DFT results

orthorhombic LiSc₂SbO₆ (Pmn2₁, orthorhombic)
functional: r²SCAN
calculated VBM–CBM gap: 4.26 eV

orthorhombic YInO₃ (Pnma, orthorhombic)
functional: HSE06
calculated VBM–CBM gap: 4.28 eV
experiment: YInO3 (P63cm): band gap 3.8 eV (powder, diffuse reflectance edge)

rock salt SrTe (Fm3̄m, cubic)
functional: WC
calculated VBM–CBM gap: 1.56 eV
experiment: smallest direct gap 3.6 eV (optical spectroscopy)

trigonal LuAgCd₃Se₅ (P3m1, trigonal)
functional: DD-RSH-CAM with spin-orbit coupling
calculated VBM–CBM gap: 1.85 eV

antifluorite Mg₂Sn (Fm3̄m, cubic)
functional: HSE06
calculated VBM–CBM gap: 0.20 eV
experiment: band gap 0.33 eV (0 K, indirect)

c-BAs, at 12 GPa
functional: PBE0@PBE
calculated VBM–CBM gap: 2.38 eV
experiment: BAs (zincblende, F-43m) at ambient pressure: band gap 1.82 eV

tetragonal RuIrCuPt (P4mm, tetragonal)
functional: PBE
calculated VBM–CBM gap: 0.00 eV

Cs2PbSnI6 (Fm-3m)
functional: HSE06
calculated VBM–CBM gap: 1.11 eV
experiment: Cs2PbSnI6 (alloy, Pnma): band gap 1.35 eV (film, optical absorption onset)

monoclinic VPN₃ (C2/c, monoclinic)
functional: r²SCAN
calculated VBM–CBM gap: 0.00 eV

beta-CdIn₂Se₄ (I4̄, tetragonal)
functional: HSE06
calculated VBM–CBM gap: 1.87 eV
experiment: band gap 1.3 eV (β, indirect, absorption edge)

monoclinic Sr₃Ga₂Se₆ (C2/c, monoclinic)
functional: HSE06
calculated VBM–CBM gap: 3.14 eV

rhombohedral Na₄BaBi₂ (R3̄m, rhombohedral)
functional: HSE06
calculated VBM–CBM gap: 0.61 eV

rhombohedral CdHgSTe (R3m, rhombohedral), under +2.25% shear between [11̄00] and [0001]
functional: PBE
calculated VBM–CBM gap: 0.00 eV

trirutile-type Li₂TiF₆
functional: HSE06
calculated VBM–CBM gap: 6.90 eV

monoclinic Na₂CO₂(C₂O₄) (C2/m, monoclinic)
functional: HSE06
calculated VBM–CBM gap: 5.10 eV

GaSb, at 2 GPa
functional: r²SCAN+D4
calculated VBM–CBM gap: 0.75 eV
experiment: GaSb (F-43m) at ambient pressure: band gap 0.67 eV (298 K)

orthorhombic Na₃LiZn₂S₄ (Imm2, orthorhombic), uniaxially strained by +1.6% along [100]
functional: PBE
calculated VBM–CBM gap: 1.61 eV

rutile SnO2 (P42/mnm), +1.5% biaxial strain in the (001) plane
functional: GW (G0W0@PBE)
calculated VBM–CBM gap: 2.07 eV
experiment: unstrained SnO2 (P42/mnm): band gap 3.6 eV (bulk)

tetragonal HoPtCuSi₂ (P4/nmm, tetragonal)
functional: PBEsol
remark: 4f levels left out
calculated VBM–CBM gap: 0.00 eV

GaAlN2 (P3m1)
functional: PBE
calculated VBM–CBM gap: 2.88 eV

orthorhombic Na₄Mg₄Bi₃Sb (Pmc2₁, orthorhombic)
functional: HSE06
calculated VBM–CBM gap: 0.90 eV

trigonal CdB₂₁N₂₁ (P3, trigonal)
functional: r²SCAN+D4
calculated VBM–CBM gap: 3.76 eV

YbPd2Al3 (P6/mmm)
functional: PBE
calculated VBM–CBM gap: 0.00 eV

tetragonal Ni₃Pd₃SnTe₂ (I4mm, tetragonal)
functional: r²SCAN
calculated VBM–CBM gap: 0.00 eV

orthorhombic LiYbSb (Pnma, orthorhombic)
functional: r²SCAN
calculated VBM–CBM gap: 0.00 eV

triclinic Al₅AsP₂Sb₂ (P1, triclinic)
functional: HSE06@PBE
calculated VBM–CBM gap: 1.82 eV

rhombohedral RbLuSe₂ (R3̄m, rhombohedral), lattice fixed to that of RbLuS₂
functional: HSE06@PBE
calculated VBM–CBM gap: 2.37 eV

hexagonal SnCu₂Sb (P6̄m2, hexagonal)
functional: vdW-DF-cx
calculated VBM–CBM gap: 0.00 eV

Ca2AlCl7 (C2)
functional: DD-r²SCANH
calculated VBM–CBM gap: 8.32 eV

hexagonal ThPo (P6̄m2, hexagonal)
functional: r²SCAN+rVV10
calculated VBM–CBM gap: 0.00 eV

CsCl-type LaZn (Pm3̄m, cubic)
functional: PBE+D3(BJ)
calculated VBM–CBM gap: 0.00 eV
experiment: band gap 0 eV (B2, a metal, no gap)

monoclinic Cs₂ZnGeS₄ (C2, monoclinic)
functional: DD-RSH-CAM with spin-orbit coupling
calculated VBM–CBM gap: 5.32 eV